Simulation summary

Ti2FeRh (P4/mmm)
functional: r2SCAN
states at the Fermi level per eV per atom of its element (Ti 3d): 0.63
states at the Fermi level per eV per atom of its element (Fe 3d): 0.40
states at the Fermi level per eV per atom of its element (Rh 4d): 0.33

Y6SbAs2Se3 (C2/m)
functional: r²SCAN+rVV10
colour CIELAB (L*): 53
colour CIELAB (a*): -1
colour CIELAB (b*): -13
colour CIELAB (C*): 13

NaBe4SbO7(0001) slab (P63mc), Sb termination above 4 O, from the bulk band edges
functional: r2SCAN
surface ionization energy: 6.18 eV

Y4Ga2SiSb (Cmcm)
functional: r2SCAN
volume: 24.9 Å³/atom

ScAlN2 (Pna21)
functional: HSEsol
calculated band gap: 3.86 eV

Ag3SiP7 (P21/m)
functional: r²SCAN + SOC
remark: The undoped crystal's own electrons and holes change the coefficient by 10 μV/K or more up to 10¹⁸ per cm³ at 600 K and up to 10¹⁹ at 900 K, and the second set's often at heavier doping and lower temperature too. Those values hang on the gap, and on giving electrons and holes the same relaxation time. r2SCAN usually makes a gap too narrow. HSE06 gives these bands a gap of 0.96 eV
undoped conductivity over relaxation time (300 K): 2.6e-05 ×10¹⁸ per Ω m s
undoped conductivity over relaxation time (600 K): 0.022 ×10¹⁸ per Ω m s
undoped conductivity over relaxation time (900 K): 0.27 ×10¹⁸ per Ω m s

Cu3Co3Te8 (R-3m)
functional: r2SCAN
resistivity times mean free path along worst axis: 28.5 ×10⁻¹⁶ Ω m²

V2RuIr (Cmcm)
functional: r2SCAN
largest spin moment within a sphere: 0.73 μB
best other order less best altermagnet: -28 meV per magnetic atom

SrVF5 (C2/c)
functional: r²SCAN+U
magnetic moment: 0.00 μB/atom

CeFe3(BO3)4 (R32)
functional: r²SCAN+U
gap slope with pressure: -14.1 meV/GPa
calculated gap slope with log volume: 2.34 eV
calculated least direct gap slope with log volume: 2.31 eV
log moment slope with log volume: 0.05
hydrostatic bulk modulus: 167 GPa

4H-SiC
functional: AM05
volume: 10.4 Å³/atom
observed: SiC (27-layer polytype, R3m): volume 10.34 Å³/atom (diffraction)

Ti5Ga2N3 (R-3m)
functional: r2SCAN
density of states within about 0.4 eV of the Fermi level: 0.450 states/eV per atom